{"formula": "SrSc3(BO3)4", "sg": "R32", "xc": "r2SCAN", "remark": "may be too low, without LO-TO splitting", "highest phonon frequency [cm-1]": 1285}
{"formula": "P6 S18 Zn4", "sg": "C2/m", "xc": "r2SCAN+rVV10", "highest phonon frequency [cm-1]": 643, "highest longitudinal phonon frequency at gamma [cm-1]": 640, "mean phonon frequency [cm-1]": 271, "Debye temperature of the mean phonon frequency [K]": 520, "widest phonon gap [cm-1]": 65, "zero point energy [meV/atom]": 50.4}
{"formula": "yttrium silver bismuth sulfide YAgBi₂S₅", "sg": "Cmc2₁", "xc": "r2SCAN+rVV10", "highest phonon frequency [cm-1]": 334, "highest longitudinal phonon frequency at gamma [cm-1]": 334}
{"formula": "Ag1 B2 O4", "sg": "I4̄2d", "xc": "r2SCAN", "highest phonon frequency [cm-1]": 1141, "mean phonon frequency [cm-1]": 590, "Debye temperature of the mean phonon frequency [K]": 1132, "widest phonon gap [cm-1]": 0, "zero point energy [meV/atom]": 109.8, "isochoric specific heat at 298 K [J/(g K)]": 0.496}
{"formula": "bismuth copper sulfide BiCu₃S₄", "sg": "I4̄2m", "xc": "r2SCAN", "highest phonon frequency [cm-1]": 311, "mean phonon frequency [cm-1]": 176, "Debye temperature of the mean phonon frequency [K]": 338, "widest phonon gap [cm-1]": 64, "zero point energy [meV/atom]": 32.7, "isochoric specific heat at 298 K [J/(g K)]": 0.351}
{"formula": "lithium rhodium fluoride LiRhF₆", "sg": "R3̄", "xc": "r2SCAN", "highest phonon frequency [cm-1]": 709, "highest longitudinal phonon frequency at gamma [cm-1]": 697, "mean phonon frequency [cm-1]": 306, "Debye temperature of the mean phonon frequency [K]": 587, "widest phonon gap [cm-1]": 80, "zero point energy [meV/atom]": 56.9}
{"formula": "Sb1 Sc1 Te3", "sg": "Pnma", "xc": "r2SCAN+rVV10", "highest phonon frequency [cm-1]": 258, "highest longitudinal phonon frequency at gamma [cm-1]": 258, "mean phonon frequency [cm-1]": 115, "Debye temperature of the mean phonon frequency [K]": 221, "widest phonon gap [cm-1]": 0, "zero point energy [meV/atom]": 21.4}
{"formula": "β-silver telluride", "sg": "P2₁/c", "xc": "r2SCAN", "remark": "may be too low, without LO-TO splitting", "highest phonon frequency [cm-1]": 143}
{"formula": "ZrO₂ (zirconia)", "sg": "Pnma", "xc": "r2SCAN", "highest phonon frequency [cm-1]": 736, "highest longitudinal phonon frequency at gamma [cm-1]": 736, "mean phonon frequency [cm-1]": 381, "Debye temperature of the mean phonon frequency [K]": 731, "widest phonon gap [cm-1]": 0, "zero point energy [meV/atom]": 70.8, "expt.": "ZrO2 (fluorite, Fm-3m): zone-centre LO phonon 680 cm⁻¹"}
{"formula": "CdZnSe2", "sg": "P3m1", "xc": "r2SCAN+rVV10", "highest phonon frequency [cm-1]": 240, "highest longitudinal phonon frequency at gamma [cm-1]": 240, "mean phonon frequency [cm-1]": 137, "Debye temperature of the mean phonon frequency [K]": 264, "widest phonon gap [cm-1]": 9, "zero point energy [meV/atom]": 25.6}
{"formula": "half-Heusler ThPtSn", "xc": "r2SCAN", "highest phonon frequency [cm-1]": 160, "highest longitudinal phonon frequency at gamma [cm-1]": 143, "mean phonon frequency [cm-1]": 105, "Debye temperature of the mean phonon frequency [K]": 201, "widest phonon gap [cm-1]": 0, "zero point energy [meV/atom]": 19.5}
{"formula": "Sb10 Se3", "sg": "R3̄m", "xc": "r2SCAN+rVV10", "remark": "may be too low, without LO-TO splitting", "highest phonon frequency [cm-1]": 183}
{"formula": "MgF2", "sg": "Pbcn", "xc": "r2SCAN", "highest phonon frequency [cm-1]": 625, "highest longitudinal phonon frequency at gamma [cm-1]": 625, "mean phonon frequency [cm-1]": 327, "Debye temperature of the mean phonon frequency [K]": 627, "widest phonon gap [cm-1]": 0, "zero point energy [meV/atom]": 60.8, "expt.": "MgF2 (P42/mnm): Debye temperature 626 K (single crystal, 173 K, from elastic constants)"}
{"formula": "Ba2YInTe5", "sg": "Cmc21", "xc": "r2SCAN+rVV10", "highest phonon frequency [cm-1]": 202, "mean phonon frequency [cm-1]": 96, "Debye temperature of the mean phonon frequency [K]": 184, "widest phonon gap [cm-1]": 8, "zero point energy [meV/atom]": 17.8, "isochoric specific heat at 298 K [J/(g K)]": 0.197}
{"formula": "chalcopyrite ZnGeSb₂", "xc": "r2SCAN+rVV10", "remark": "may be too low, without LO-TO splitting", "highest phonon frequency [cm-1]": 231}
{"formula": "hexagonal Fe₃Ge", "xc": "r2SCAN", "highest phonon frequency [cm-1]": 292, "mean phonon frequency [cm-1]": 185, "Debye temperature of the mean phonon frequency [K]": 355, "widest phonon gap [cm-1]": 0, "zero point energy [meV/atom]": 34.4, "isochoric specific heat at 298 K [J/(g K)]": 0.387}